With DFT-PBE, we obtain for the intermetallic Ni$_{2}$MnFe (110) surface [#123] (t$_{film}$ = 3.7 Å) a maximum local spin moment of 3.792 Bohr magnetons.
With DFT-r2SCAN, we obtain for Ag [#225] (shear strain of +1.5% between the [001] and [110] directions) a bulk resistivity at room temperature of 1.8 μΩ cm. In experiments on unstrained Ag (Fm-3m), the resistivity is 1.59 μΩ cm (DC).
With DFT-PBE, we obtain for intermetallic CuAl$_{2}$ [#63] a V/N of 14.6 Å3/atom. When CuAl2 (I4/mcm) is measured, the volume is 14.96 Å³/atom (diffraction).
Calculations on ZnTe:As ([As] = 10^17.5 cm⁻³, growth temperature 450 °C, anion share 0.3) with VASP (PBEsol with hybrid band edges) (remark: in holes, at the solubility limit) yield a doping limit in cm⁻³ (log10) of 17.67.
With vdW-DF-cx, we obtain for Mg2Si [Fm-3m] a calculated lowest direct bandgap of 1.951 eV. In experiments on it, the smallest direct gap is 2.1 eV (fluorite, Γ15 to Γ1 transition, from optical spectra).
With vdW-DF-C09, we obtain for a nanosheet of Hf$_{2}$S$_{3}$Se$_{3}$Zr [#8] (1-layer-thick film) an energy of cleavage of 0.44 J/m^2.
With DFT-PBEsol, we obtain for AsNiP$_{2}$Si$_{2}$ [#44] a density of 3.91 g/cc and a density of states at the Fermi level of 0.21 per eV per atom.
Calculations on zinc-blende MnTe (at 3 gigapascals) with DFT-r2SCAN yield a maximum local spin moment of 4.460 Bohr magnetons. Experiment gives MnTe (P63/mmc) at ambient pressure an ordered moment of 4.35 μB (single crystal, for Mn, single-crystal neutron diffraction at 90 K).
With PET-MAD-S 1.6 (machine-learned potential), we obtain for rock-salt SrS [Fm-3m] (+3.6% biaxial strain in the (001) plane) a V/N of 29.3 Å3/atom. As measured, unstrained SrS (Fm-3m) has a volume of 27.14 Å³/atom (diffraction).
With DFT-r2SCAN, we obtain for C11b NbSi$_{2}$ a density of 5.63 g/cc, an energy relative to competing phases of 116 meV per atom, a cohesive energy per atom of 5.68 eV/atom and a density of states at the Fermi level of 0.28 per eV per atom. In the lab, NbSi2 (hexagonal, P6222) shows a density of 5.7 g/cm³ (298 K).
With DD-r²SCANH with spin-orbit coupling, we obtain for BaO$_{6}$PoRa$_{2}$ [#225] a bandgap difference (lowest direct − fundamental, DD-r2SCANH) of 0.26 eV.
With DFT-PBEsol, we obtain for LiInSi [F-43m] an incompressibility of 55 GPa.